{"compound": "monoclinic AgFeF5", "space_group": "#15", "method": "r²SCAN+U", "formation energy [eV per atom]": -2.1}
{"compound": "monoclinic ordered LiGaSe1.5Te0.5", "space_group": "#5", "method": "PET-MAD-S 1.6+D3(BJ) (machine-learned potential)", "formation energy [eV per atom]": -1.0}
{"compound": "monoclinic CuS2BrO8", "space_group": "#12", "method": "r²SCAN+rVV10", "formation energy [eV per atom]": -1.0}
{"compound": "LiIn2Br3", "space_group": "Pnma", "method": "r²SCAN+rVV10", "formation energy [eV per atom]": -1.0}
{"compound": "orthorhombic MgSn2BiAs", "space_group": "#36", "method": "MACE-MPA-0 (machine-learned potential)", "formation energy [eV per atom]": -0.1}
{"compound": "Y3Pd2Zn4", "space_group": "C2/m", "method": "r2SCAN", "formation energy [eV per atom]": -0.6}
{"compound": "LaRuIrGa2", "space_group": "I-4m2", "method": "r2SCAN", "formation energy [eV per atom]": -0.7}
{"compound": "cubic NaCaCdBi", "space_group": "#216", "method": "PBEsol", "formation energy [eV per atom]": -0.5}
{"compound": "AgCuSn", "space_group": "P-6m2", "method": "LDA", "remark": "doubtful: it includes the strain energy of another functional's geometry", "formation energy [eV per atom]": 0.2}
{"compound": "orthorhombic SrNi3", "space_group": "#63", "method": "r2SCAN", "formation energy [eV per atom]": 0.0}
{"compound": "MoCoSi", "space_group": "P-62m", "method": "SCAN", "remark": "doubtful: it includes the strain energy of another functional's geometry", "formation energy [eV per atom]": -0.4}
{"compound": "fluorite-type magnesium difluoride", "method": "r2SCAN", "formation energy [eV per atom]": -3.7, "observed": "MgF2 (P42/mnm): formation enthalpy -263.8 kcal/mol (298 K)"}
{"compound": "B1 yttrium monoantimonide", "method": "vdW-DF-cx", "formation energy [eV per atom]": -1.2, "observed": "formation enthalpy -249.3 kJ/mol (powder, high-temperature direct synthesis calorimetry)"}
{"compound": "trigonal SrHf(PO4)2", "space_group": "#147", "method": "r2SCAN", "formation energy [eV per atom]": -3.1}
{"compound": "tetragonal ScMoN2", "space_group": "#115", "method": "r2SCAN", "formation energy [eV per atom]": -1.4}
{"compound": "rhombohedral In8NAs7", "space_group": "#146", "method": "optPBE-vdW", "formation energy [eV per atom]": 0.0}